Crystal	Space group	Case	experiment	Functional	Remark	Formation energy from the elements [eV atom⁻¹]
ZrPd4Sn	Cmmm	-	-	r²SCAN	-	-0.7
Na3Cr2SbS6	C2/m	-	-	r²SCAN	-	-1.1
SrNi6P2	Cmmm	-	-	r²SCAN	-	-0.5
Fe5AlS8	F-43m	-	-	r²SCAN	-	-0.6
Pt2SnBi	P-6m2	-	-	r2SCAN+rVV10	-	-0.4
Sc4Os3Ru3Co2	R-3m	periodic 1/1 multilayer	-	BEEF-vdW	doubtful: it includes the strain energy of another functional's geometry	-0.3
LaYCu2	Fm-3m	-	-	MS-B86bl	doubtful: it includes the strain energy of another functional's geometry	-0.2
Ga2Al4P3N3	P3m1	-	-	PET-MAD-S 1.6 (machine-learned potential)	-	-0.7
Zn2In2NbN5	P2_1	-	-	r²SCAN	-	-0.4
Li3ScBr4Cl2	C2	-	-	r²SCAN	-	-2.0
EuAgGa3	I4mm	-	-	GGA-PBEsol	not the ground state	-0.5
BaMg2In2N4	P4/m	-	-	r²SCAN	-	-0.6
Fe2GaAl	I4/mmm	-	-	r²SCAN	-	-0.1
cesium cadmium bromide	P6_3/mmc	-	formation enthalpy = -743 kJ/mol (powder, 298.1 K, solution calorimetry)	HSE	-	-1.5
HfZrIrPd	F-43m	-	-	r²SCAN	-	-0.8
SrMg4	Fm-3m	without spin polarization	-	r²SCAN	-	-0.1
BaMo0.75Zr0.25O3	P4/mmm	random alloy	-	r2SCAN+U	-	-2.9
TiNbRu2	Cmcm	-	-	HSE	-	-0.7
ScGa2InN4	Pmm2	-	-	PET-OMat-S (machine-learned potential)	-	-0.6
Na2SrSn4	C2/c	-	-	r²SCAN	-	-0.4
RbTlCO3	C2/m	-	-	r²SCAN	-	-1.6
Ti3Pt3Zn2	Immm	-	-	r²SCAN	-	-0.8
C13H19NO2	Cc	-	-	r2SCAN+rVV10	-	-0.2
Sc2ZrIn	Pmm2	-	-	OFR2	-	-0.2